- Cd2SnPbPSb3 (No. 1): r²SCAN mean density of states in a window of roughly ±0.2 eV centred on E_F 0.042 states/eV per atom
- Pt3In (I4/mmm): WC mean density of states in a window of roughly ±0.2 eV centred on E_F 0.902 states/eV per atom, avg. Fermi velocity v_F 3.334 10⁵ m/s
- TiVNiSi3 (No. 38), in the TiNbNiSi3 lattice: PBEsol mean density of states in a window of roughly ±0.2 eV centred on E_F 0.726 states/eV per atom
- CaTl3 (No. 221), (311)-oriented surface, 5.7 Å thick film: r²SCAN (remark: doubtful) mean density of states in a window of roughly ±0.2 eV centred on E_F 0.454 states/eV per atom
- Mg4La (I4/m): r²SCAN mean density of states in a window of roughly ±0.2 eV centred on E_F 0.427 states/eV per atom, isotropically averaged Drude plasma energy 3.156 eV, bare in-plane plasma frequency ω_p,ab 3.016 eV, c-axis Drude plasma frequency 3.420 eV, direction-averaged resistivity scaling figure of merit (ρ_0λ) 23.65 10⁻¹⁶ Ω m², in-plane ρλ product 24.75 10⁻¹⁶ Ω m²
- 1T-titanium(IV) selenide (No. 164), -1.2% [1-100] uniaxial strain: r2SCAN+D3(BJ) mean density of states in a window of roughly ±0.2 eV centred on E_F 0.236 states/eV per atom, avg. Fermi velocity v_F 3.469 10⁵ m/s, strain energy 1.165 meV/atom, uniaxial normal stress (compression negative) -1.421 GPa
- ordered YTe0.5S0.5 (No. 160): HSE06 mean density of states in a window of roughly ±0.2 eV centred on E_F 0.140 states/eV per atom
- W2Co3Ag3 (No. 38): r²SCAN mean density of states in a window of roughly ±0.2 eV centred on E_F 0.964 states/eV per atom
- Fe5Si (P-3m1), -1% biaxial strain in the (0001) plane: LDA mean density of states in a window of roughly ±0.2 eV centred on E_F 1.066 states/eV per atom, spin polarization near E_F 26.34 %, maximum local spin moment 2.247 μ_B
- Co5Ni3Pt2 (No. 38): r2SCAN+rVV10 mean density of states in a window of roughly ±0.2 eV centred on E_F 0.878 states/eV per atom, spin polarization near E_F -68.03 %, maximum local spin moment 2.094 μ_B
- ordered TaAs0.4P0.6 (No. 187): PBEsol mean density of states in a window of roughly ±0.2 eV centred on E_F 0.143 states/eV per atom, isotropic shear modulus μ (Hill approximation) 127.5 GPa, VRH Young's modulus 316.5 GPa, c11 293.0 GPa, c12 116.2 GPa, c13 162.1 GPa
- V5MoC4 (P4/m): HSE06 mean density of states in a window of roughly ±0.2 eV centred on E_F 0.318 states/eV per atom
- Ru5Ni (No. 65): HSE06 mean density of states in a window of roughly ±0.2 eV centred on E_F 0.715 states/eV per atom
- Hf2V3Pt (No. 166): HSE06 mean density of states in a window of roughly ±0.2 eV centred on E_F 0.621 states/eV per atom
- Ca2Ge3 (C2/m): r2SCAN+rVV10 mean density of states in a window of roughly ±0.2 eV centred on E_F 0.493 states/eV per atom
- Hf3C2 (No. 127), in the Hf3B2 lattice: PBEsol mean density of states in a window of roughly ±0.2 eV centred on E_F 0.730 states/eV per atom
- Zr6ZnSb2 (P-62m), at 3 GPa: PBEsol mean density of states in a window of roughly ±0.2 eV centred on E_F 0.632 states/eV per atom
- RhNi2Pt2 (No. 12): rSCAN mean density of states in a window of roughly ±0.2 eV centred on E_F 1.020 states/eV per atom, spin polarization near E_F -42.23 %, maximum local spin moment 0.916 μ_B
- D03 triiron silicide: LDA mean density of states in a window of roughly ±0.2 eV centred on E_F 0.848 states/eV per atom, avg. Fermi velocity v_F 2.367 10⁵ m/s, spin polarization near E_F -7.44 %, maximum local spin moment 2.526 μ_B [measured: ordered moment = 2.4 μB (for Fe)]
- Nb2WCo4Pt (Pmmm): TM mean density of states in a window of roughly ±0.2 eV centred on E_F 0.794 states/eV per atom
- Gd2In (No. 194): HSE06 mean density of states in a window of roughly ±0.2 eV centred on E_F 0.689 states/eV per atom, spin polarization near E_F 50.64 %, maximum local spin moment 7.591 μ_B
- Cr3CN (No. 63), (110)-oriented surface, 10.5 Å thick film: HISS mean density of states in a window of roughly ±0.2 eV centred on E_F 0.246 states/eV per atom
- SrCaMg2Ag4 (Pmm2): HSE06 mean density of states in a window of roughly ±0.2 eV centred on E_F 0.393 states/eV per atom
- La3Pb2Ga (No. 164): LDA mean density of states in a window of roughly ±0.2 eV centred on E_F 0.971 states/eV per atom
- WCu2Zn (No. 123): HSE06 mean density of states in a window of roughly ±0.2 eV centred on E_F 0.308 states/eV per atom, isotropic shear modulus μ (Hill approximation) 75.16 GPa, VRH Young's modulus 195.9 GPa, c11 324.6 GPa, c12 86.44 GPa, c13 126.1 GPa
- T′-phase lanthanum copper oxide, applied [001]–[110] shear of +5.4%: r²SCAN mean density of states in a window of roughly ±0.2 eV centred on E_F 0.109 states/eV per atom, strain energy 6.173 meV/atom, stress in shear 2.554 GPa
- V3Mo5 (No. 229): LDA (VWN) mean density of states in a window of roughly ±0.2 eV centred on E_F 0.552 states/eV per atom
- HfTa3Cr4 (P4/mmm): TPSS mean density of states in a window of roughly ±0.2 eV centred on E_F 1.353 states/eV per atom
- MgNb2Rh3 (P4/mmm): r²SCAN (remark: doubtful: the average over energy may be far from the value at the Fermi level itself, and can even change the other way) mean density of states in a window of roughly ±0.2 eV centred on E_F 0.839 states/eV per atom
- ordered Ba0.5Ca0.5CuSi (No. 164), (11-20)-oriented surface, 6.1 Å thick film: HSE06 mean density of states in a window of roughly ±0.2 eV centred on E_F 0.357 states/eV per atom
- Au3Zn (No. 123): HSE06 mean density of states in a window of roughly ±0.2 eV centred on E_F 0.241 states/eV per atom, avg. Fermi velocity v_F 12.26 10⁵ m/s
- ordered Hf3Zr0.5Ti0.5N (No. 123): PBEsol mean density of states in a window of roughly ±0.2 eV centred on E_F 0.831 states/eV per atom, isotropic shear modulus μ (Hill approximation) 89.19 GPa, VRH Young's modulus 225.1 GPa, c11 259.5 GPa, c12 107.0 GPa, c13 107.2 GPa